* hexagonal ThNi3Pt2 (P6/mmm): r2SCAN net spin moment 0.19 μB per atom
* Rb3CuAg2P2 (C2/m): r2SCAN mass density 4.48 g/cm3, ΔE vs. competing phases -2 meV/atom, E_coh 2.73 eV per atom
* CaBiF7 (P21): r2SCAN mass density 4.45 g/cm3, ΔE vs. competing phases -32 meV/atom, E_coh 3.91 eV per atom
* Cd2ZnGe (F-43m): PET-OMat-S (machine-learned potential) (remark: without LO-TO splitting) ω_max(Γ) 99 cm^-1
* rhombohedral CuMn2Cr2Se6 (R-3): r2SCAN mass density 5.77 g/cm3, E_coh 3.67 eV per atom, total density of states (TDOS) at E_F 0.267 per eV per atom
* zinc-blende ZnSe (F-43m): r2SCAN mass density 5.27 g/cm3, ΔE vs. competing phases -527 meV/atom, E_coh 2.85 eV per atom [experiment: density 5.266 g/cm³ (cubic, 300 K), cohesive energy 2.58 eV per atom (bulk 3D crystal)]
* wurtzite InSb (P63mc), started as Cmc21: PET-OMAD-S (machine-learned potential) minimum optical phonon frequency ω_min at the Γ point (imaginary modes negative) 33.81 cm^-1
* tetragonal MgCd2S3 (I-4m2): PBEsol theoretical min. direct gap 1.641 eV
* tetragonal CaIrSi3 (I4mm): r2SCAN ΔH_f -0.67 eV per atom
* hexagonal La5Ge3 (P6_3/mcm): r2SCAN mass density 6.17 g/cm3, ΔE vs. competing phases 39 meV/atom, E_coh 4.72 eV per atom, total density of states (TDOS) at E_F 0.68 per eV per atom
* hcp Cd, at a pressure of 4 GPa: r2SCAN (remark: doubtful: the cell's symmetry or starting geometry may have kept it from a lower structure) electronic density of states near the Fermi level (within about 0.2 eV) 0.293 states/eV per atom, average Fermi velocity 11.73 10⁵ m/s
* baddeleyite-type TiO2 (P21/c), -0.8% biaxial strain in the (001) plane: PBE volume per atom 9.9 Å³/atom [experiment: unstrained TiO2 (P21/c): volume 8.68 Å³/atom (diffraction)]